PbCuOsO$_5$ (No. 15), 189Os Mössbauer spectrum; r2SCAN; Os IS (vs. 189Ir source) -1.03 mm/s
cesium hexaiodostannate(IV) double perovskite; r2SCAN with spin–orbit coupling (remark: The undoped crystal's own electrons and holes change the coefficient by 10 μV/K or more up to 10¹⁸ per cm³ at 300 K, up to 10¹⁹ at 600 K and up to 10²⁰ at 900 K, and the second set's often at heavier doping and lower temperature too. Those values, of which some even have their sign reversed, hang on the gap, and on giving electrons and holes the same relaxation time. r2SCAN usually makes a gap too narrow. HSE06 gives these bands a gap of 0.64 eV); thermoelectric power of the undoped crystal at 300 K -195 μV/K; thermoelectric power of the undoped crystal at 600 K -115 μV/K; thermoelectric power of the undoped crystal at 900 K -96 μV/K
CoZr$_6$Cl$_{15}$ (No. 229); r2SCAN; electron density-of-states effective mass 3.6 mₑ; effective density of states in the conduction band at 300 K 1.7e+20 cm^-3; energy distance from the lowest conduction band to the next 0.00 eV; effective mass of holes 1.1 mₑ; effective hole mass for density of states calculations 2.3 mₑ; effective density of states for holes at T = 300 K 8.8e+19 cm^-3
Mo$_2$Ga (No. 139); r2SCAN; occupation n_4d per Mo atom 5.2; occupied Mo 4d band center relative to the Fermi level -2.56 eV; occupation n_4s per Ga atom 1.0; occupied Ga 4s band center relative to the Fermi level -7.44 eV; occupation n_4p per Ga atom 2.2; occupied Ga 4p band center relative to the Fermi level -3.41 eV
Ce$_3$Ni$_2$B$_2$N$_3$ (No. 139), (001) in-plane biaxial strain of +1%; r2SCAN; cell length a 3.599 Å; unit cell dimension c 20.06 Å; crystallographic density D$_x$ 7.686 g/cm3; average nearest-neighbour interatomic distance 2.017 Å; shortest N nearest-neighbour distance 1.464 Å; maximum first-shell bond length around nitrogen 2.556 Å [experiment: unstrained Ce3Ni2B2N3 (I4/mmm): a = 3.582, c = 20.283 Å (diffraction)]
Zr6RuIr (I4/mmm); r2SCAN; elastic tensor component C$_{11}$ 193 GPa; elastic tensor component C$_{12}$ 108 GPa; elastic tensor component C$_{13}$ 92.0 GPa; elastic tensor component C$_{33}$ 160 GPa; elastic tensor component C$_{44}$ 68.3 GPa; elastic tensor component C$_{66}$ 47.9 GPa
KMnScS$_3$ (No. 63); r2SCAN; E(VB) − E(VB−1) in the spin channel of the valence-band maximum 0.00 eV
MgIn$_3$Ga$_2$ (No. 12); r2SCAN; In 5s PDOS at E$_F$ (states/eV/In atom) 0.11; In 5p PDOS at E$_F$ (states/eV/In atom) 0.32; Ga 4s PDOS at E$_F$ (states/eV/Ga atom) 0.089; Ga 4p PDOS at E$_F$ (states/eV/Ga atom) 0.28
ordered Ca$_3$BiAs$_{0.5}$P$_{0.5}$ (No. 14), Ca vacancy (V$_\text{Ca}$), 4e Wyckoff site, (x, y, z) = (0.36, 0.2, 0.05); DD-RSH-CAM (remark: further charges may be stable); (4+/3+) charge transition level above the VBM 0.04 eV; (4+/3+) charge transition level below the CBM 1.45 eV; (3+/2+) charge transition level above the VBM 0.11 eV; (3+/2+) charge transition level below the CBM 1.38 eV; (2+/2−) charge transition level above the VBM 0.60 eV; (2+/2−) charge transition level below the CBM 0.89 eV
Ti$_4$C$_3$Si (No. 25); PBEsol; density of states within about 0.2 eV of the Fermi energy 0.479 states/eV per atom
TaNbPt2 (Cmmm); r2SCAN; unscreened free-carrier plasma energy ħω_p 6.47 eV; lowest principal unscreened plasma frequency 6.21 eV; energy of the lowest plasmon mode 13.86 eV; plasmonic figure of merit −ε′/ε″ at 633 nm 0.19; percentage of solar radiation absorbed by an opaque slab 37 %; fraction of daylight transmitted by a 10-nm-thick film 16 %
Nb$_{0.25}$Tb$_{0.75}$B$_2$ (No. 191), random alloy; r2SCAN; alloy mixing energy E$_{mix}$ -17.0 meV atom⁻¹; interaction parameter of mixing Ω$_{mix}$ -0.271 eV per shared site; crystallographic density D$_x$ 7.99 g/cm3; (V − V$_{Vegard}$)/V$_{Vegard}$ -1.0 %
Ca$_2$PtSnO$_6$ (No. 14), Er substituting for Ca (Er$_\text{Ca}$), in the growth limit that most favours this defect; r2SCAN with HSE06 band edges (remark: further charges may be stable); defect formation enthalpy with the Fermi energy at midgap 0.50 eV
Sc$_6$Pt$_5$In (No. 65); r2SCAN; absorption cross section per unit volume of a small sphere in water from 400 to 700 nm 26 μm²/μm³; absorption cross section per unit volume of a small sphere in water from 700 to 1350 nm 6.7 μm²/μm³
barium manganese arsenide (No. 139), evaluated at temperature T = 300 K; r2SCAN; a-axis lattice thermal conductivity 4.8 W/(m·K); lattice thermal conductivity along the b axis 4.8 W/(m·K); phonon thermal conductivity parallel to c 2.6 W/(m·K)
C6H8Cl8N4Pt (Pnnm); HSE06; calculated band gap 3.35 eV
schafarzikite (FeSb$_2$O$_4$); r2SCAN+U; nearest-neighbour bond length d(Sb–O) 1.94 Å; nearest-neighbour bond length d(Fe–O) 2.11 Å
Rb3BiF6 (R3); vdW-DF-cx; C44 9.23 GPa; ν (Hill average) 0.353; speed of sound (longitudinal, polycrystalline) 3.131 km s⁻¹; transverse acoustic velocity v$_T$ in polycrystalline form 1.493 km s⁻¹; θ$_D$ from the mean sound velocity 179.7 K
CaFe2SiC (Cmcm); r2SCAN; max. atomic moment 1.65 μ_B; net magnetization 0.00 T; magnitude of the spin polarisation P at the Fermi energy 0.00 %; energy of the lowest non-ferromagnetic order relative to the ferromagnetic state -30 meV per magnetic atom
Na$_5$PuO$_5$ (No. 12); r2SCAN+U; Pu spin moment magnitude (with SOC) 2.59 μ_B
delafossite silver indium oxide, (11-20) in-plane biaxial strain of -1.6%; HSE06; calculated smallest direct gap 2.725 eV [experiment: unstrained AgInO2 (3-layer polytype, R-3m): smallest direct gap 3.0 eV (powder, diffuse reflectance)]
HgAlTeI (No. 156); r2SCAN+rVV10 shifted to the HSE06 gap; zero-frequency electronic refractive index 2.47; high-frequency dielectric constant 6.10; real part of the complex refractive index at 589 nm 2.70; double refraction at long wavelengths 0.100; Δn(589 nm) 0.123; lowest photon energy with direct absorption coefficient α$_{dir}$ ≥ 1 μm⁻¹ 2.72 eV
SrCa$_3$Cu (No. 11); isotropic Eliashberg theory in PBEsol; isotropic Eliashberg T$_c$ 0.0 K
ordered TaRhGa$_{0.5}$Al$_{0.5}$ (No. 187); HSE06; heat of formation -0.70 eV per atom